FeNaSe2 (space group Pna2_1); r2SCAN meta-GGA; volume: 26.4 Å³/atom
Ce2BiN2 (space group I4/mmm), (103) surface; r²SCAN+rVV10; work function: 3.28 eV
NiMn2TaO6 (space group P1); r2SCAN meta-GGA; density: 6.87 g/cm³; energy above competing phases: 65 meV/atom; cohesive energy: 5.81 eV/atom
In2ZrB2O6 (space group R-3); a calculation of effective masses (r²SCAN on HSE06's structure, without spin-orbit coupling); hole mass in the lightest direction: 3.12 mₑ; hole mass in the heaviest direction: 5.18 mₑ; holes' distance to the next band at their edge: 2.29 eV; electrons' least distance to the next band, among the states near their edge: 0.83 eV; holes' least distance to the next band, among the states near their edge: 1.90 eV; distance from the electrons' edge to the other spin's: 0.00 eV
NiCaO2 (space group Fd-3m), start: HSE06; spin-polarised G0W0 from HSE06 (with PBEsol+U's spin-orbit coupling added); band gap by G0W0 from HSE06 with spin-orbit coupling: 5.59 eV; splitting of the conduction edge between the spins by G0W0 from HSE06 with spin-orbit coupling: 0.17 eV; margin from the conduction edge up to the lowest empty d level by G0W0 from HSE06 with spin-orbit coupling: 0.21 eV
Ca2MgAl3 (space group R-3m); r²SCAN, for the best-conducting or the mean polarisation; energy of the lowest plasmon for the best-conducting or the mean polarisation: 12.44 eV
Rb2TlAlF6 (space group Fm-3m); r²SCAN0; formation energy: -3.25 eV/atom
cesium tin fluoride (CsSnF3) (space group Pm-3m); r²SCAN+rVV10 with independent particles and HSE06's gap, at 589 nm; birefringence at 589 nm, if that lies below the direct gap: 0.000; refractive index at 589 nm, if that lies below the direct gap: 2.09
GdTaIr6 (space group Fm-3m); DFT (PBE); calculated band gap: 0.00 eV
BST50 (BaSrTi2O6) (space group P4mm), neutral oxygen vacancy defect (site 2 of 4), supercell of 30 atoms; DFT (PBE) (remark: doubtful: the moment doesn't fit the electron count, so bands are partly filled on this k-mesh); net spin moment of the cell: 1 μB; largest spin moment on one atom: 0.090 μB
Cr2MnO6 (space group P4_2/mnm); r²SCAN+U; largest atomic moment: 2.70 μB; magnetisation: 0.96 T; size of the spin polarisation at Fermi level: 100 %; lead of parallel spins over the best other order: 36.2 meV per magnetic atom
calcium fluoride (CaF2) (space group Fm-3m); DFT-LDA (remark: without LO-TO splitting); highest zone-center phonon frequency: 343 cm-1; vs measured: highest zone-centre phonon 323 cm⁻¹ (fluorite, single crystal, 300 K, Raman spectroscopy)
Hf5Si4N (space group R-3m); DFT (PBEsol); density of states within about 0.2 eV of the Fermi level: 0.412 states/eV per atom
RhFe3 (space group Fm-3m); DFT (PBE); volume: 12.7 Å³/atom
BiSBr (space group Pnma); DD-RSH-CAM with spin-orbit coupling; calculated band gap: 2.29 eV; vs measured: band gap 1.88 eV (SbSI type)
CuAg7As4O14Cl (space group Cc); r2SCAN meta-GGA; density: 5.99 g/cm³; energy above competing phases: 10 meV/atom; cohesive energy: 3.71 eV/atom
RbS2 (space group I4/mmm); DFT (PBEsol); formation energy: -0.54 eV/atom
Rb2K2V2O7 (space group C2/m); HSE06 hybrid DFT; calculated least direct gap: 5.18 eV
CdPdMg (space group P4/nmm), wavelength: 800, thickness: 10; PBEsol, for the best-conducting or the mean polarisation; energy of the lowest plasmon for the best-conducting or the mean polarisation: 7.95 eV
Cu2SrSe2 (space group I4/mmm); DFT (PBEsol) (remark: doubtful); volume: 19.5 Å³/atom
SiC (space group P3m1), +1% uniaxial strain along [1-100]; DFT (PBEsol); mean transverse strain: -0.137 %
rock-salt SnP (space group Fm-3m); r2SCAN meta-GGA; density: 5.80 g/cm³; cohesive energy: 3.32 eV/atom; states at Fermi level: 0.31 per eV per atom; vs measured: density 5.86 g/cm³ (NaCl type, high-pressure phase quenched to ambient, powder X-ray diffraction)
lithium scandate (LiScO2) (space group I4_1/amd); r2SCAN meta-GGA (remark: without LO-TO splitting); highest zone-center phonon frequency: 520 cm-1
NaTi2VSe4 (space group P-3m1); r²SCAN+rVV10; density: 5.09 g/cm³; energy above competing phases: 43 meV/atom; cohesive energy: 4.59 eV/atom
ScBaTlBr6 (space group P-1); DD-r²SCANH with spin-orbit coupling; excess of the least direct gap over the band gap by DD-r2SCANH: 0.12 eV
PbHf2B (space group P6_3/mmc); r2SCAN meta-GGA; formation energy: -0.57 eV/atom
Rh2LaP2 (space group I4/mmm); DFT (PBE); net magnetic moment: 0.00 μB/atom
antimony(III) fluoride (SbF3) (space group P6_3); r²SCAN+D3; calculated band gap: 4.94 eV; vs measured: SbF3 (Ama2): optical gap 4.3 eV (UV-vis-NIR absorption edge)
K3OI (space group Pm-3m), under an applied pressure of 4 GPa; DFT (PBEsol); lowest optical phonon at the zone centre (negative if imaginary): 84.63 cm⁻¹; mean lattice thermal conductivity at 300 K: 1.489 W/(m K); mean lattice thermal conductivity at 300 K with a single isotope of each element: 1.496 W/(m K)
RuMnGdH6 (space group F-43m); r2SCAN meta-GGA; net magnetic moment: 0.33 μB/atom
RbBr5 (space group P6_3/mmc); r²SCAN+rVV10; lowest optical vibration at Γ: 15 cm⁻¹; highest vibration at Γ, with the longitudinal shift: 262 cm⁻¹
hcp Cd (space group P63/mmc), -1.5% biaxial strain in the (10-10) plane; DFT (PBEsol); phonon-limited resistivity at 300 K: 7.0 μΩ cm; vs measured: unstrained Cd (P63/mmc): resistivity 7.6 μΩ cm (293 K)